Computed values

DFT-PBEsol run on zinc-blende beryllium telluride finished: bulk modulus K = 61 GPa; vs expt.: bulk modulus 66.8 GPa
DFT-r2SCAN run on F6Na2Zn (Fm-3m) finished: mass per unit volume = 3.40 g/cm³, ΔE vs. competing phases = 102 meV per atom, cohesive energy = 3.10 eV atom⁻¹
DFT-r2SCAN run on PbMg2N2 (P-3m1), on the lattice of CaMg2N2 (remark: doubtful: the gap is so narrow that the bands may be inverted) finished: conduction-band effective mass = 0.40 m_0
VASP (PBEsol with hybrid band edges) run on Mg-doped CuAlO2 (10^20.5 cm⁻³) grown at 350 °C with an anion share of 0.5 and a Cu share of 1 finished: log₁₀(compensating charge density/cm⁻³) = 12.61
DFT-r2SCAN run on ScAlGe (Cmcm) finished: enthalpy of formation = -0.6 eV atom⁻¹
DFT-PBEsol run on HSeY (P-6m2), +2.4% uniaxial deformation along [11-20] finished: average volume per atom = 16 Å³/atom
HSE06@PBE run on Ge3Si3N8 (R3), -1.6% biaxial strain in the (0001) plane finished: theoretical smallest valence-to-conduction band gap at the same k-point = 5.036 eV
DFT-PBEsol run on InB3P4 (P-4m2) finished: enthalpy of formation = -0.1 eV atom⁻¹
DFT-r2SCAN run on ordered Cs0.5Rb0.5N3 (P4/nbm) finished: enthalpy of formation = -0.2 eV atom⁻¹
DFT-r2SCAN run on NbSiTa (P3m1) finished: bulk modulus K = 165 GPa
r2SCAN+U run on CrFeO7V (C2/m) finished: Li intercalation capacity = 97 mAh/g, average lithium insertion voltage = 3.66 V
PET-OMat-S (machine-learned potential) run on C3Si2Ti (P3m1), +0.75% equibiaxial strain in (0001) finished: average volume per atom = 12 Å³/atom
r2SCAN+U run on CoF6KNi (P2/m) finished: net magnetic moment μ = 0.0 μB per atom
r2SCAN+U run on CrMn15O24 (R-3) finished: largest atomic magnetic moment = 3.41 μ_B, magnetic polarization J = 1.74 T, FM stabilisation energy against the most favourable competing order = 7 meV per magnetic atom
DFT-r2SCAN run on Cu2O4P (C2/c) finished: largest atomic magnetic moment = 0.64 μ_B, magnetic polarization J = 0.00 T, FM stabilisation energy against the most favourable competing order = -1 meV per magnetic atom
HSEsol run on K3Ag3P2 (R-3m) finished: average volume per atom = 26 Å³/atom
DFT-r2SCAN run on Na2O4PbTi (Cm) finished: average volume per atom = 16 Å³/atom
DFT-r2SCAN run on TiSb2 (titanium diantimonide) (I4/mcm) finished: mass per unit volume = 7.44 g/cm³, ΔE vs. competing phases = -39 meV per atom, cohesive energy = 3.68 eV atom⁻¹, electronic density of states at the Fermi level N(E_F) = 0.18 per eV per atom
SevenNet-l3i5 (machine-learned potential) run on SnSiO4 (Cmmm) finished: enthalpy of formation = -2.0 eV atom⁻¹
rSCAN run on Al3NiRhRu (P4mm) (remark: doubtful: it includes the strain energy of another functional's geometry) finished: enthalpy of formation = -0.9 eV atom⁻¹
DFT-PBEsol run on AlN3ScY (P3m1), -2% equibiaxial strain in (0001) finished: aggregate shear-wave velocity V_S = 5.194 km/s, Debye temperature (elastic) = 774.3 K
DFT-r2SCAN run on ZnNi(CN)4 (zinc tetracyanonickelate) (Cccm) (remark: without LO-TO splitting) finished: highest optical phonon frequency at Γ = 2262 cm-1; vs expt.: ZnNi(CN)4 (P42/mcm): highest zone-centre phonon 2214 cm⁻¹ (powder, Raman spectroscopy)
DFT-r2SCAN run on Ba4Cu3O12W (R-3m) finished: net magnetic moment μ = 0.0 μB per atom
HSEsol run on ordered KTe0.5S1.5 (Cc) finished: average volume per atom = 31 Å³/atom; vs expt.: KTe0.5S1.5 (P21/c): volume 31.75 Å³/atom (293 K, diffraction)
DFT-r2SCAN run on Li2Pd (P-3m1), spin-restricted finished: theoretical band gap E_g = 0.0 eV
DFT-HSE06 run on half-Heusler AsNaZn finished: theoretical minimum vertical gap between the valence and conduction bands = 0.68 eV
r2SCAN+rVV10 run on Rb2Sb2Si (Ibam) finished: min. optical phonon freq. (Γ point) = 46 cm-1, highest zone-centre vibrational frequency including the LO shift = 364 cm-1
PW91 run on Ag3In2Sn2 (C2/m) finished: N(E) within ~0.2 eV of E_F = 0.351 states/eV per atom
RPBE run on Cu3FeSe4(111) (P-43m) finished: RPBE adsorption energy of H = 0.09 eV, RPBE adsorption energy of S = 0.28 eV, difference in energy of adsorption (H minus S) at the GGA-RPBE level = -0.19 eV
DFT-HSE06 run on AsIn3Te3 (Pm) finished: average volume per atom = 34 Å³/atom
DFT-PBEsol run on ordered K2Se0.25S0.75 (Pm-3m) finished: static relative permittivity = 6
r2SCAN+rVV10 run on CsPt4Si4 (I4/m) finished: α_sol (flat surface) = 61 %, −Re(ε)/Im(ε) at a wavelength of 633 nm = 0.00, optical reflectance for 633 nm light = 41 %, daylight transmittance at a film thickness of 10 nm = 31 %, reflectivity difference ΔR between polarisations at λ = 633 nm = 7 points